{"formula": "KZrTe2", "sg": "#160", "xc": "r2SCAN+rVV10", "mean atomic volume [Å3/atom]": 30.8}
{"formula": "SrAs2O6", "sg": "#162", "xc": "PET-OMAD-S (machine-learned potential)", "mean atomic volume [Å3/atom]": 12.7}
{"formula": "Ca2PdBN2", "sg": "#123", "xc": "r2SCAN", "calculated band gap E_g [eV]": 0.00}
{"formula": "NiAs-type PtSn", "sg": "P63/mmc", "xc": "r2SCAN", "total magnetic moment per atom [μB/atom]": 0.00}
{"formula": "fluorite-type LuH2", "sg": "#225", "case": "(001) biaxial strain, ε = +1.5%", "xc": "PET-MAD-S 1.6 (machine-learned potential)", "mean atomic volume [Å3/atom]": 10.5, "measured": "unstrained LuH2 (Fm-3m): volume 10.62 Å³/atom (diffraction)"}
{"formula": "TlYSe2", "sg": "#160", "xc": "r2SCAN+rVV10", "mean atomic volume [Å3/atom]": 28.7}
{"formula": "RbMgHF2", "sg": "#123", "xc": "HSE06", "calculated min. direct gap [eV]": 7.15}
{"formula": "HfNH", "sg": "#216", "xc": "r2SCANh", "mean atomic volume [Å3/atom]": 10.1}
{"formula": "gupeiite (Fe3Si)", "xc": "r2SCAN", "total magnetic moment per atom [μB/atom]": 1.64, "measured": "saturation moment per atom 1.27 μB (D0_3, 6.5 K, bulk, prepared at 800 C)"}
{"formula": "Zr2TiC3", "sg": "#164", "xc": "PBEsol", "mean atomic volume [Å3/atom]": 11.8}
{"formula": "Zr2TiN3", "sg": "#164", "xc": "PBEsol", "mean atomic volume [Å3/atom]": 11.0}
{"formula": "Li3LuO3", "sg": "#15", "xc": "HSEsol", "total magnetic moment per atom [μB/atom]": 0.00}
{"formula": "face-centered cubic Li", "case": "(001)-oriented surface, 8.6 Å thin film", "xc": "PBEsol", "near-Fermi-level density of states (DOS, window half-width ≈ 0.2 eV) [states/eV per atom]": 0.537}
{"formula": "PtAl2MoO6", "sg": "#65", "xc": "r2SCAN", "maximum on-site magnetic moment [Bohr magnetons]": 0.47, "saturation magnetisation μ_0M_s [T]": 0.00, "absolute spin polarisation at the Fermi level [%]": 0.0}
{"formula": "KMn2O5", "sg": "#2", "xc": "PBE", "ρ [g/cm3]": 3.46, "formation energy with respect to competing phases [meV per atom]": 99, "cohesive energy of the solid [eV per atom]": 4.64, "density of states at the Fermi level [per eV per atom]": 0.42}
{"formula": "Rb2NaOsO6", "sg": "#42", "xc": "r2SCAN", "ρ [g/cm3]": 5.17, "cohesive energy of the solid [eV per atom]": 4.20}